Calculations on PtMnF6 [#148] with r2SCAN yield a largest site-resolved magnetic moment of 4.07 μ_B, a net magnetization of 0.00 T and an E(lowest non-FM order) − E(FM) of -13.5 meV per magnetic atom.
Calculations on FeCoSr2O6 [#139] with r2SCAN+U yield a largest site-resolved magnetic moment of 3.28 μ_B, a net magnetization of 0.72 T and a magnitude of the spin polarization at the Fermi level of 65 %. As measured, SrFe0.5Co0.5O3 (alloy, Pm-3m) has a saturation moment per atom of 0.604 μB.
With r2SCAN, we obtain for RhMnLa2O6 [#12] a largest site-resolved magnetic moment of 3.18 μ_B, a net magnetization of 0.00 T and an E(lowest non-FM order) − E(FM) of -4 meV per magnetic atom. In the lab, LaRh0.5Mn0.5O3 (perovskite, partially B-site disordered, Pnma) shows a saturation moment per atom of 0.34 μB (film, 10 K, SQUID magnetometry).
With r2SCAN+U, we obtain for V3MgO4 [#123] a largest site-resolved magnetic moment of 2.19 μ_B, a net magnetization of 0.00 T and an E(lowest non-FM order) − E(FM) of -287 meV per magnetic atom.
Calculations on SnMn2Ba2As4 [#115] with r2SCAN+rVV10 yield a largest site-resolved magnetic moment of 3.90 μ_B, a net magnetization of 0.00 T and an E(lowest non-FM order) − E(FM) of -457.7 meV per magnetic atom.
Calculations on Mn2ZnCaO4 [#65] with PBE+U yield a largest site-resolved magnetic moment of 4.28 μ_B, a net magnetization of 0.00 T and an E(lowest non-FM order) − E(FM) of -40 meV per magnetic atom.
With r2SCAN, we obtain for CoLaN [#63] a largest site-resolved magnetic moment of 1.63 μ_B, a net magnetization of 0.00 T, a magnitude of the spin polarization at the Fermi level of 0.0 % and an E(lowest non-FM order) − E(FM) of -29 meV per magnetic atom.
Calculations on Mn2SrO4 [#2] with r2SCAN+U+rVV10 yield a largest site-resolved magnetic moment of 3.30 μ_B, a net magnetization of 0.00 T and an E(lowest non-FM order) − E(FM) of -54 meV per magnetic atom.
Calculations on Ni2PdF6 [P42/mnm] with r2SCAN+U yield a largest site-resolved magnetic moment of 1.74 μ_B, a net magnetization of 0.00 T and an E(lowest non-FM order) − E(FM) of -33 meV per magnetic atom.
Calculations on WNi2Ir2 [C2/m] with r2SCAN yield a largest site-resolved magnetic moment of 0.28 μ_B, a net magnetization of 0.13 T, a magnitude of the spin polarization at the Fermi level of 32 % and an E(lowest non-FM order) − E(FM) of 3 meV per magnetic atom.
Calculations on CoTh [#166] with r2SCAN yield a largest site-resolved magnetic moment of 0.54 μ_B, a net magnetization of 0.00 T, a magnitude of the spin polarization at the Fermi level of 0.0 % and an E(lowest non-FM order) − E(FM) of -5.6 meV per magnetic atom.
Calculations on Ru2ScSi2 [#57] with PBEsol yield a largest site-resolved magnetic moment of 0.34 μ_B, a net magnetization of 0.00 T, a magnitude of the spin polarization at the Fermi level of 0.0 % and an E(lowest non-FM order) − E(FM) of -4 meV per magnetic atom.
With r2SCAN, we obtain for Sn2Co3Ge [#191] a largest site-resolved magnetic moment of 1.15 μ_B, a net magnetization of 0.00 T, a magnitude of the spin polarization at the Fermi level of 0.0 % and an E(lowest non-FM order) − E(FM) of -63.1 meV per magnetic atom.
With r2SCAN, we obtain for P3-VNaS2 a largest site-resolved magnetic moment of 1.67 μ_B and a net magnetization of 0.00 T.
With r2SCAN, we obtain for Pd5Li2F12 [#148] a largest site-resolved magnetic moment of 1.38 μ_B and a net magnetization of 0.00 T.
With r2SCAN, we obtain for BeNiTa [#63] a largest site-resolved magnetic moment of 0.35 μ_B, a net magnetization of 0.25 T, a magnitude of the spin polarization at the Fermi level of 22 % and an E(lowest non-FM order) − E(FM) of 4.8 meV per magnetic atom.
Calculations on CuFeK2Sb2 [#115] with r2SCAN yield a largest site-resolved magnetic moment of 3.26 μ_B, a net magnetization of 0.00 T and an E(lowest non-FM order) − E(FM) of -272.5 meV per magnetic atom.
With r2SCAN, we obtain for Lu2ScTl3 [P4/mmm] a largest site-resolved magnetic moment of 0.29 μ_B, a net magnetization of 0.00 T, a magnitude of the spin polarization at the Fermi level of 0.0 % and an E(lowest non-FM order) − E(FM) of -1 meV per magnetic atom.
Calculations on barium cobalt orthosilicate [#1] with r2SCAN+U yield a largest site-resolved magnetic moment of 2.48 μ_B, a net magnetization of 0.00 T and an E(lowest non-FM order) − E(FM) of -0.9 meV per magnetic atom.
Calculations on Mn4BeS5 [#156] with r2SCAN yield a largest site-resolved magnetic moment of 4.09 μ_B, a net magnetization of 0.00 T and an E(lowest non-FM order) − E(FM) of -203 meV per magnetic atom.
Calculations on Ru2NiCaB2 [#74] with r2SCAN yield a largest site-resolved magnetic moment of 0.28 μ_B, a net magnetization of 0.00 T, a magnitude of the spin polarization at the Fermi level of 0.0 % and an E(lowest non-FM order) − E(FM) of -7 meV per magnetic atom.
Calculations on Eu4NiPt3 [Pmm2] with r2SCAN yield a largest site-resolved magnetic moment of 6.75 μ_B, a net magnetization of 1.67 T and a magnitude of the spin polarization at the Fermi level of 85 %.
Calculations on Ni2BiLaO6 [#26] with r2SCAN+U yield a largest site-resolved magnetic moment of 1.43 μ_B, a net magnetization of 0.20 T, a magnitude of the spin polarization at the Fermi level of 100 % and an E(lowest non-FM order) − E(FM) of 36 meV per magnetic atom.
Calculations on NiNa5O4 [#59] with r2SCAN yield a largest site-resolved magnetic moment of 1.86 μ_B, a net magnetization of 0.00 T and an E(lowest non-FM order) − E(FM) of -4 meV per magnetic atom.
With r2SCAN, we obtain for Be3CoB2 [#191] a largest site-resolved magnetic moment of 0.56 μ_B, a net magnetization of 0.15 T, a magnitude of the spin polarization at the Fermi level of 29 % and an E(lowest non-FM order) − E(FM) of 9 meV per magnetic atom.
Calculations on cubic perovskite AgNiF3 [Pm-3m] with r2SCAN+U yield a largest site-resolved magnetic moment of 1.73 μ_B, a net magnetization of 0.00 T and an E(lowest non-FM order) − E(FM) of -80 meV per magnetic atom.
Calculations on MnCaN2 [#166] with r2SCAN yield a largest site-resolved magnetic moment of 2.76 μ_B, a net magnetization of 0.00 T and an E(lowest non-FM order) − E(FM) of -5 meV per magnetic atom.
Calculations on scheelite-type OsKO4 with HSE06 yield a largest site-resolved magnetic moment of 0.31 μ_B, a net magnetization of 0.00 T and an E(lowest non-FM order) − E(FM) of -57 meV per magnetic atom.
With r2SCAN, we obtain for Pd2LuGd2 [#148] a largest site-resolved magnetic moment of 7.18 μ_B, a net magnetization of 0.00 T, a magnitude of the spin polarization at the Fermi level of 0.0 % and an E(lowest non-FM order) − E(FM) of -15 meV per magnetic atom.
With r2SCAN, we obtain for SnNi4Mn2Sb [#166] a largest site-resolved magnetic moment of 3.85 μ_B, a net magnetization of 0.93 T, a magnitude of the spin polarization at the Fermi level of 19 % and an E(lowest non-FM order) − E(FM) of 20 meV per magnetic atom.
Calculations on Mn2CaO4 [#141] with r2SCAN+U yield a largest site-resolved magnetic moment of 3.34 μ_B and a net magnetization of 0.00 T. As measured, Mn2CaO4 (orthorhombic, Pbcm) has an ordered moment of 3.6 μB (for Mn, 4.2 K).
Calculations on iron(II) perrhenate [#4] with r2SCAN+U (remark: the magnetic order is undecided) yield a largest site-resolved magnetic moment of 3.47 μ_B, a net magnetization of 0.00 T and an E(lowest non-FM order) − E(FM) of 0.0 meV per magnetic atom.